Computed values

Formula, Space group, Case, Theory, Remark, Result, measured
cubic Sc2O3, Ia-3, vacancy of O next to interstitial H, r²SCAN, the atom fills the vacancy, metastable transition level above valence band (+2/+1) 0.27 eV, -
trigonal CaN2Zn2, "P-3m1, no. 164", n-type carriers, r²SCAN + spin-orbit coupling, -, highest power factor over relaxation time (300 K) 1.6 ×10¹⁰ W/(m K² s); highest power factor over relaxation time (600 K) 4.3 ×10¹⁰ W/(m K² s); highest power factor over relaxation time (900 K) 7.7 ×10¹⁰ W/(m K² s), -
hexagonal LaPd5, "P6/mmm, no. 191", -, r²SCAN, -, net moment 0.00 μB per atom, -
Fe6NiP4, P-6m2, -, r²SCAN, -, mean Bader charge (Fe) 0.43 e; mean Bader charge (Ni) 0.34 e; mean Bader charge (P) -0.73 e, -
tetragonal ordered AlP0.75As0.25, "I-42m, no. 121", -1.2% strain applied along the [001] axis, PBEsol, -, "energy relative to the unstrained cell 0.758 meV/atom; uniaxial stress, positive in tension -0.923 GPa", -
Al0.7Sr0.3O1.35 glass, -, -, r²SCAN+rVV10, a learned potential made the glass, Cahill-Pohl minimum thermal conductivity at 300 K 1.1 W/(m K); Cahill-Pohl minimum thermal conductivity at high temperature 1.3 W/(m K); longitudinal speed of sound 6.09 km/s; transverse speed of sound 3.32 km/s, -
Si3N4(10−10) (β-silicon nitride structure)/Al3Sc(111) interface, -, -, r²SCAN+rVV10 with HSE06 band edges, -, electron barrier 3.13 eV, -
rhombohedral Al4Co2IrNi, "R-3m, no. 166", -, r²SCAN, -, lattice constant a 4.098 Å; lattice constant c 20.09 Å; density 8.125 g/cm³; mean distance to the nearest neighbour 2.473 Å, -
trigonal Al2Ga3La3O14Sn, "P321, no. 150", -, r²SCAN, -, "electrons per atom (filled shells, La 5d) 1.1; band centre from the valence band top (filled shells, La 5d) -2.07 eV; electrons per atom (filled shells, La 4f) 0.2; band centre from the valence band top (filled shells, La 4f) -1.32 eV; electrons per atom (filled shells, Ga 4s) 0.5; band centre from the valence band top (filled shells, Ga 4s) -5.14 eV", -
monoclinic LiO4Pu, "P2_1/c, no. 14", -, r²SCAN shifted to the HSE06 gap, -, refractive index at 589 nm (at 7° from a) 2.15; refractive index at 589 nm (along b) 2.23; refractive index at 589 nm (nearly perpendicular to the ab plane) 2.45, -
monoclinic AgB2F8Pd, "C2/m, no. 12", -, HSE06, -, sizes of the largest moments within atomic spheres (Pd) 0.80 μB, -
cubic CuF3Tl, "Pm-3m, no. 221", -, PBEsol, doubtful, bulk modulus 88 GPa, -
S_N substitutional defect at the TiN(111)/GaN(10-10) heterointerface, -, 3.03 × 10¹⁴ atoms per square centimeter, r²SCAN, a lone dopant may differ; an idealized interface; this method failed its lab check on Si and Ge, shift of the electron barrier (doped less clean) -0.61 eV, -
triclinic MnMo2O8, "P-1, no. 2", -, r²SCAN+U+rVV10, -, elastic constant (C45) -4.4 GPa; elastic constant (C46) 8.9 GPa; elastic constant (C56) -1.6 GPa, -
triclinic As26Ga27N, "P1, no. 1", "As_N defect, defect formation energy minimized over growth conditions", r²SCAN with HSE06 band edges, "Its formation energy is below zero at every Fermi level, so either the crystal takes up this defect in bulk, or a competing phase that would limit it isn't listed", formation energy with Fermi level at valence band top (charge 0) -1.28 eV, -
MnRu3Al4, I4/mmm, -, r²SCAN, -, plasma frequency 4.69 eV; rms Fermi velocity 6.52 ×10⁵ m/s; resistivity times mean free path 15.0 ×10⁻¹⁶ Ω m²; lowest plasma frequency 4.59 eV; highest plasma frequency 4.89 eV; resistivity times mean free path along best axis 13.9 ×10⁻¹⁶ Ω m², -
CdTe, Pm-3n, -, r²SCAN+rVV10, -, density 4.60 g/cm³; cohesive energy 2.28 eV/atom, "CdTe (F-43m): cohesive energy = 96 kcal/mol, or 2.08 eV per atom (four-coordinate structure); CdTe (cubic, F-43m): density = 5.87 g/cm³ (300 K)"
KNaGeO3, Pna21, -, r²SCAN, -, "rms displacement at 298 K (Ge, a) 0.084 Å; rms displacement at 298 K (Ge, b) 0.083 Å; rms displacement at 298 K (Ge, c) 0.081 Å; rms displacement at 298 K (O, a) 0.120 Å; rms displacement at 298 K (O, b) 0.112 Å; rms displacement at 298 K (O, c) 0.111 Å", -
tetragonal As2O5, -, -, r²SCAN, signs depend on the cell's orientation, Pockels coefficient (r41) 0.42 pm/V, -
monoclinic Ni2Ta2Zn3, "C2/m, no. 12", -, MACE-MPA-0 (machine-learned potential), -, shear modulus (Hill average) 60.15 GPa; Young's modulus (Hill average) 157.4 GPa; Poisson's ratio (Hill average) 0.308; longitudinal speed of sound in a polycrystal 4.399 km/s; transverse speed of sound in a polycrystal 2.316 km/s; elastic Debye temperature 317.7 K, -
melilite-type Ge2O7Sr2Zn, -, -, r²SCAN + spin-orbit coupling, -, r2SCAN gap with the coupling 3.77 eV, "band gap = 4.31 eV (powder, 295 K, diffuse reflectance)"
wurtzite GaN, "P6_3mc, no. 186", As_N-Ca_Ga complex, HSE06, As_N–Ca_Ga can rearrange into a lower defect, transition level above valence band (+3/+2) 0.40 eV; transition level below conduction band (+3/+2) 2.80 eV; transition level above valence band (+2/+1) 0.52 eV; transition level below conduction band (+2/+1) 2.67 eV; transition level above valence band (+1/0) 0.70 eV; transition level below conduction band (+1/0) 2.49 eV, -
rhombohedral GaMn3RuV3, "R-3m, no. 166", -, r²SCAN, -, density 7.53 g/cm³; cohesive energy 4.38 eV/atom; states at Fermi level 0.60 per eV per atom, -
triclinic C24H24MnN6O10, "P-1, no. 2", -, r²SCAN+rVV10, -, site moments (Mn) 4.25 μB, -
olivine-type Al2BeO4, -, -, vdW-DF-cx, -, bulk modulus 221 GPa, "bulk modulus = 242 GPa (chrysoberyl, single crystal, isothermal, pressure derivative assumed 4, static compression)"
tetragonal B2Ta3, "P4/mbm, no. 127", +1% strain applied along the [100] axis, PBEsol, -, volume 12.4 Å³ per atom, -
tetragonal H5MnRb3, "I4/mcm, no. 140", -, r²SCAN, -, energy above hull 0.0 meV/atom; cohesive energy 2.14 eV/atom; density 2.79 g/cm³, -
orthorhombic InNiO3, "Pnma, no. 62", -, r²SCAN+U, -, quadrupole coupling size (In) 155 MHz; highest NQR line (In) 23.8 MHz, -
monoclinic AgAuTe, "C2/m, no. 12", n-type carriers, r²SCAN + spin-orbit coupling, "The undoped crystal's own electrons and holes change the coefficient by 10 μV/K or more up to 10²⁰ per cm³ at 300 K, up to 10²⁰ at 600 K and up to 10²¹ at 900 K, and the second set's often at heavier doping and lower temperature too. Those values, of which some even have their sign reversed, hang on the overlap, and on giving electrons and holes the same relaxation time. r2SCAN can close a real gap. HSE06 gives these bands no gap", Seebeck coefficient at 600 K (doping 1e+18 per cm³) 15 μV/K; Seebeck coefficient at 600 K (doping 1e+19 per cm³) 14 μV/K; Seebeck coefficient at 600 K (doping 1e+20 per cm³) 13 μV/K; Seebeck coefficient at 600 K (doping 1e+21 per cm³) -13 μV/K, -
cubic Ag6Cl8V, "Fm-3m, no. 225", -, r²SCAN+rVV10, the magnetic order is undecided, net moment 0.00 μB per atom, -
monoclinic B2BaF8(100) slab, "C2/m, no. 12", "top layer F, then B", r²SCAN, -, filled surface states above valence top 0.54 eV; tensile surface stress averaged over directions 0.6 N/m, -
monoclinic C2H4N8O2Rb2, "P2_1/c, no. 14", holes, HSE06 + spin-orbit coupling, -, Seebeck coefficient at 900 K (doping 1e+18 per cm³) 768 μV/K; Seebeck coefficient at 900 K (doping 1e+19 per cm³) 570 μV/K; Seebeck coefficient at 900 K (doping 1e+20 per cm³) 371 μV/K; Seebeck coefficient at 900 K (doping 1e+21 per cm³) 164 μV/K, -